tetragonal Cs3In5Ga4 in I-4m2
functional: r2SCAN shifted to the HSE06 gap
n∞: 4.91
clamped-ion dielectric permittivity ε(∞): 24.1
RI at 589 nm: 4.43
long-wavelength birefringence: 0.409
Δn at 589 nm: 1.084
direct optical absorption onset E_onset at 1 μm⁻¹: 0.67 eV

monoclinic La4SiSeS2 in P2/m
functional: r2SCAN+rVV10
E_f: -2.03 eV per atom

cubic Sc6CSb2 in Fm-3m
functional: r²SCAN
shear modulus G: 43.0 GPa
Young's modulus E: 110 GPa
Poisson ratio: 0.28
density ρ: 4.76 g cm⁻³
bulk modulus (K): 82.7 GPa
universal anisotropy: 1.1

tetragonal La2YIn in P4/mmm
functional: r²SCAN
ρλ product along the least favorable axis: 18.6 ×10⁻¹⁶ Ω m²

triclinic La2Te5O13 in P-1
functional: r2SCAN+rVV10
La 5d PDOS per atom integrated over occupied states: 1.1
normalized first moment of the occupied La 5d projected density of states about the VBM: -3.04 eV
La 4f PDOS per atom integrated over occupied states: 0.2
normalized first moment of the occupied La 4f projected density of states about the VBM: -1.97 eV
Te 5s PDOS per atom integrated over occupied states: 1.4
normalized first moment of the occupied Te 5s projected density of states about the VBM: -7.96 eV

hexagonal Hf2CrAl3 in P6_3/mmc
functional: r²SCAN
abs(m_spin) on Hf (SOC): 0.31 μB
abs(m_spin) on Cr (SOC): 2.99 μB
net spin magnetisation including spin-orbit coupling: 2.31 μB per formula unit

monoclinic Ca3Mo2Si4O14 in C2/c
functional: HSE06
theoretical E_gap: 3.20 eV

alpha-Na2B4O7 in P-1
functional: BLYP
mean atomic volume: 12.2 Å3/atom
experiment: volume 11.34 Å³/atom (298 K, diffraction)

tetragonal NaEuMo2O8 in I-4
functional: r²SCAN
effective density of states in the valence band at 300 K: 1.7e+20 cm^-3
valence-band separation Ev1 − Ev2 within the VBM spin channel: 0.00 eV
energy spacing ΔE between the α- and β-spin valence-band tops: 0.12 eV

MgNi2IrC in P4/mmm
functional: r²SCAN
unscreened plasma frequency: 3.72 eV
square root of the mean-square Fermi velocity: 4.44 ×10⁵ m/s
resistivity–mean free path product (ρλ): 18.6 ×10⁻¹⁶ Ω m²
minimum plasma frequency: 3.57 eV
max. plasma freq.: 4.01 eV
ρ × λ (best axis): 13.7 ×10⁻¹⁶ Ω m²

Ra(OH)2·H2O in P21/m
functional: HSE06
theoretical E_gap: 5.64 eV

monoclinic HfNb2Se5Te in Cm
functional: rVV10
average DOS within approximately ±0.2 eV of the Fermi level: 0.604 states/eV per atom
isotropic shear modulus μ (Hill approximation): 22.48 GPa
Hill-averaged Young's modulus: 56.51 GPa
Poisson's ratio νH in the Hill approximation: 0.257

orthorhombic BaCuSi2 in Pmmn
functional: r²SCAN
real part of the dielectric constant at a wavelength of 633 nm: 12
imaginary part of the dielectric function at 633 nm: 12

monoclinic Sr5Ge2N6 in C2/c, holes
functional: r2SCAN + spin-orbit coupling
thermoelectric power at 900 K and a carrier density of 1e+18 cm⁻³: 736 μV K⁻¹
thermoelectric power at 900 K and a carrier density of 1e+19 cm⁻³: 538 μV K⁻¹
thermoelectric power at 900 K and a carrier density of 1e+20 cm⁻³: 340 μV K⁻¹
thermoelectric power at 900 K and a carrier density of 1e+21 cm⁻³: 150 μV K⁻¹

hexagonal BaCuP in P-6m2
functional: r2SCAN shifted to the HSE06 gap
theoretical absorption onset relative to the band gap: 1.23 eV
direct optical absorption onset E_onset at 10 μm⁻¹: 2.11 eV
coefficient of direct absorption for 589 nm light: 9.7 per μm
theoretical maximum power conversion efficiency of a 0.5 μm thick solar cell from direct absorption: 5.9 %

rhombohedral Bi2NiTiO6 (11-20) surface in R3, terminated by half a plane of O over O, from the bulk band edges
functional: HSE06
CBM depth below vacuum: 2.62 eV

trigonal LiCdScF6 in P-31c
functional: r²SCAN
in-plane electron effective mass m*ab: 0.77 m₀
electron effective mass me* along the c direction: 0.67 m₀

hexagonal U2Co3Ge in P6_3/mmc
functional: r²SCAN
spectral reflectance R(λ) at 450 nm: 57 %
spectral reflectance R(λ) at 550 nm: 60 %
spectral reflectance R(λ) at 633 nm: 63 %
spectral reflectance R(λ) at 650 nm: 63 %

MgTa2O6 in P42/mnm, +3% biaxial strain in the (001) plane, other dimensions held
functional: RS-DDH
theoretical smallest valence-to-conduction band gap at the same k-point: 4.721 eV
experiment: unstrained MgTa2O6 (P42/mnm): band gap 4.28 eV (absorption edge in optical transmission)

TaIr3(110) [Pm-3m] on an AlAs(110) [F-43m] substrate
functional: r2SCAN+rVV10
remark: this method failed a lab check: work of separation
work of separation: 3.53 J/m²

TiV2Ir in P42/mmc
functional: r²SCAN
principal component of the electric field gradient at the titanium site: 5.72 ×10²¹ V/m²
asymmetry parameter of the electric field gradient at Ti: 0.00
magnitude of the Ti quadrupole coupling constant: 34.1 MHz
frequency of the uppermost Ti NQR line: 7.32 MHz
principal component of the electric field gradient at the vanadium site: -1.59 ×10²¹ V/m²

triclinic C7H8AgN5O3 in P-1
functional: HSE06
theoretical min. direct gap: 3.32 eV
theoretical band gap including spin-orbit coupling: 3.29 eV

I-42d ZnSnSb2(110) on P-4m2 CdZnTe2(100) [zincblende (110)]
functional: r2SCAN+rVV10 with HSE06 band edges
remark: not checked against measurements
VBM of ZnSnSb2 relative to CdZnTe2: 0.75 eV
CBM of ZnSnSb2 relative to CdZnTe2: -0.42 eV

orthorhombic KY(TeO3)2 in Pnma, geometry optimized with r2SCAN
functional: PBEsol with its own U and V
theoretical E_gap: 3.06 eV

rock-salt SnAs in Fm-3m
functional: r²SCAN
F_vib including zero-point energy at 50 K: 19 meV atom⁻¹
F_vib including zero-point energy at 100 K: 13 meV atom⁻¹
F_vib including zero-point energy at 200 K: -13 meV atom⁻¹
F_vib including zero-point energy at 298 K: -52 meV atom⁻¹
F_vib including zero-point energy at 600 K: -214 meV atom⁻¹
F_vib including zero-point energy at 1000 K: -490 meV atom⁻¹

tetragonal Ta4Ru5Ga in P4/mmm
functional: r²SCAN
DOS(EF): 0.61 per eV per atom

triclinic Na2Cu2NpTe4 in P-1
functional: r2SCAN+rVV10
hole mass 2° off the a-axis: 0.77 m₀
hole mass along an axis tilted 7° from [01−1]: 4.6 m₀
hole mass along an axis tilted 16° from [011]: 10 m₀

monoclinic Sn6GeSi5 in Pm, gallium-for-silicon substitution (Ga_Si) (site 3 of 5), 1 in every 10 substituted
functional: SG4
average DOS within approximately ±0.4 eV of the Fermi level: 0.166 states/eV per atom

SrMn2CrF8 in Cmmm
functional: r2SCAN+U
valence-band separation Ev1 − Ev2 within the VBM spin channel: 1.11 eV

tetragonal Ag2ZrSn in P4/mmm, 119Sn Mössbauer spectrum
functional: r²SCAN
Sn Mössbauer isomer shift with respect to CaSnO3 or SnO2: 1.91 mm/s
QS(Sn): -2.25 mm/s
principal component of the electric field gradient at the tin site: 27.1 ×10²¹ V/m²
asymmetry parameter of the electric field gradient at Sn: 0.00

monoclinic Sc6ON5 in C2/m
functional: r²SCAN
Sc 3d PDOS per atom integrated over occupied states: 1.4
normalized first moment of the occupied Sc 3d projected density of states about EF: -4.09 eV
O 2p PDOS per atom integrated over occupied states: 5.0
normalized first moment of the occupied O 2p projected density of states about EF: -6.18 eV
N 2p PDOS per atom integrated over occupied states: 4.3
normalized first moment of the occupied N 2p projected density of states about EF: -4.03 eV

I4/mmm Ba2ZrO4(001) on P213 ZrOS(100)
functional: r2SCAN+rVV10
work of separation: 1.94 J/m²
shortest distance across the interface: 2.02 Å
interface dipole potential: -2.49 eV